DFT results

formula, space group, system, method, remark, result, measured
RhSbSe, "P2₁3, no. 198", -, r²SCAN+rVV10, -, net magnetic moment μ 0.00 μB per atom, -
β-Hf, -, -, GGA-PBE, doubtful: it includes the strain energy of another functional's geometry, energy relative to hcp 181.0 meV atom⁻¹, -
NaCrVF₆, "P3̄1c, no. 163", -, GGA-PBE, -, ρ_calc 3.62 g/cm^3; energy relative to competing phases 66 meV atom⁻¹; E_coh 4.58 eV/atom, -
UTiPN, "P4/nmm, no. 129", -, r²SCAN+rVV10, the magnetic order is undecided, highest magnetic moment on any atom 1.25 Bohr magnetons; magnetisation μ0M 0.25 T; absolute spin polarisation at the Fermi level 39 %; energy by which FM order is favored over the best competing order 2 meV per magnetic atom, -
NiAs-type ScTe, -, "ε_[0001] = -2.4%, uniaxial", r²SCAN, -, "basal-plane ρλ 29.84 10⁻¹⁶ Ω m²; out-of-plane (c-axis) ρλ product 12.10 10⁻¹⁶ Ω m²; total energy per atom referenced to zero strain 2.368 meV atom⁻¹; σ (uniaxial, tension positive) -1.371 GPa", -
MgPH, "C2, no. 5", -, HSE, -, calculated energy gap 2.84 eV, -
NaBaVO₄, "P1̄, no. 2", -, r²SCAN+U, -, calculated smallest valence-to-conduction band separation at the same k-point 4.33 eV, -
AuAg2Sb, P-3m1, -, GGA-PBEsol, -, electron-phonon resistivity at 300 K 13.5 micro-ohm cm, -
Rb₂BeP₂, "Cmc2₁, no. 36", -, r²SCAN+rVV10, -, ρ_calc 3.22 g/cm^3; energy relative to competing phases 35 meV atom⁻¹; E_coh 3.06 eV/atom, -
white tin (Sn), -, at 1.5 gigapascals, PET-MAD-S 1.6 (machine-learned potential), -, lowest optical-branch frequency at the BZ center (negative for an imaginary mode) 40.46 cm-1, -
LiOsAl₂, "Fm3̄m, no. 225", -, PBEsol with the coupling to phonons, -, γ 4.77 mJ/(mol K²), -
Cu₃SnS₄, "I4̄2m, no. 121", -, r²SCAN, -, enthalpy of formation -0.44 eV/atom, -
YNi2Si2, I4/mmm, -, GGA-PBEsol, -, ρ_calc 5.986 g/cm^3; mean NN distance 2.429 Å; cell parameter a 3.929 Å; c-axis lattice parameter 9.434 Å; average distance from the Ni site to its 4 nearest neighbors 2.279 Å, "a = 3.963, c = 9.544 Å (powder X-ray diffraction)"
La2Si2Te, R-3m, -, r²SCAN, -, average volume per atom 26.6 Å3/atom, -
CaBeF4, I41/amd, -, r²SCAN+rVV10, -, net magnetic moment μ 0.00 μB per atom, -
Cd₃Sb₂, "P1̄, no. 2", -, r²SCAN+rVV10, -, ρ_calc 6.46 g/cm^3; energy relative to competing phases 15 meV atom⁻¹; E_coh 1.97 eV/atom, Cd3Sb2 (monoclinic): density = 7.07 g/cm³
Ba2CaMoO6, Fm-3m, -, DD-r²SCANH with spin-orbit coupling, -, "bandgap difference (lowest direct − fundamental, DD-r2SCANH) 0.06 eV", -
ScAlIn2, P4/mmm, -, GGA-PBE, -, "near-Fermi-level density of states (DOS, window half-width ≈ 0.4 eV) 0.441 states/eV per atom; mixing energy relative to ScAl₃ and ScIn₃ in the Pm3̄m structure 56.76 meV atom⁻¹", -
rock-salt NbC, "Fm3̄m, no. 225", "ε_[110] = +2.4%, uniaxial", GGA-PBEsol, -, "near-Fermi-level density of states (DOS, window half-width ≈ 0.2 eV) 0.369 states/eV per atom; average band velocity magnitude at EF 7.973 10⁵ m/s; Drude plasma energy ħω_p averaged over directions 7.517 eV; direction-averaged ρλ 7.109 10⁻¹⁶ Ω m²; total energy per atom referenced to zero strain 9.622 meV atom⁻¹; σ (uniaxial, tension positive) 11.38 GPa", -
LiGa₂Sn, "Fm3̄m, no. 225", cell parameters taken from LiAg₂Sn, rev-vdW-DF2, doubtful, "near-Fermi-level density of states (DOS, window half-width ≈ 0.2 eV) 0.494 states/eV per atom; average band velocity magnitude at EF 8.991 10⁵ m/s", -
ZnInGaTe₄, "I4̄, no. 82", -, HSE, -, calculated energy gap 1.87 eV, -
GaAl2NAs2, I-4m2, -, PET-OMAD-S (machine-learned potential), -, K0 91 GPa, -
PdSiBr₇, "P1̄, no. 2", -, r²SCAN+rVV10, -, energy relative to competing phases 29 meV atom⁻¹, -
K2NbWO6, Fm-3m, -, GGA-PBE, -, K0 187 GPa, -